* tetragonal PbTiO3: DFT (PBE) cell volume per atom 14.1 A^3/atom; vs measured: volume = 12.66 Å³/atom (90 K, diffraction)
* ZnTe, biaxially strained by +1% in the (001) plane: LAK me* 0.11 m₀; vs measured: unstrained ZnTe (cubic (Td), F-43m): electron mass = 0.12 m_e (single crystal)
* triclinic Zn19Si9O36(SO4) (#1): r2SCAN meta-GGA ΔHf -2.15 eV per atom
* tetragonal KBrF4 (#140): r2SCAN meta-GGA D_calc 3.08 g/cm³, decomposition energy (negative if stable) -76 meV/atom, cohesive energy (E_coh) 2.69 eV per atom
* KSb3O4Br2 (Amm2): r2SCAN meta-GGA total magnetic moment per atom 0.00 μB/atom
* monoclinic Cr8O11 (#3): r2SCAN+U total magnetic moment per atom 0.00 μB/atom
* rhombohedral Ti2Te3Se3O16 (#148): HSE06 hybrid DFT computed smallest valence-to-conduction band separation at the same k-point 4.00 eV, computed band gap in the presence of spin-orbit coupling 3.99 eV, D_calc 4.51 g/cm³, decomposition energy (negative if stable) 22 meV/atom
* trigonal La2S3 (#164): PET-OMat-S (machine-learned potential) average κL at 300 K 1.860 W/m-K, κph(300 K) perpendicular to the c axis 1.721 W/m-K, c-axis component of the lattice thermal conductivity tensor at 300 K 2.139 W/m-K, directionally averaged lattice thermal conductivity at 300 K without isotope scattering 1.863 W/m-K; vs measured: La2S3 (phase not stated): thermal conductivity = 2.3 W/(m K) (293 K); La2S3 (γ, Th3P4-defect structure, I-43d): thermal conductivity = 2.3 W/(m K)
* monoclinic ZrWI7 (#8): r2SCAN+rVV10 total magnetic moment per atom 0.00 μB/atom
* orthorhombic Sm3O4I (#63): DFT (PBE) D_calc 6.79 g/cm³, decomposition energy (negative if stable) 3 meV/atom
* trigonal AgCu2Al (#164): PET-MAD-S 1.6 (machine-learned potential) elastic constant C44 44.51 GPa, Poisson's ratio (Hill) 0.314, vL (polycrystal) 4.768 km s⁻¹, isotropic aggregate VS 2.484 km s⁻¹, θD from elastic constants 343.7 K
* BiPoI (P-3m1): r2SCAN with spin-orbit coupling E_inv (r2SCAN, negative for inverted bands) -0.28 eV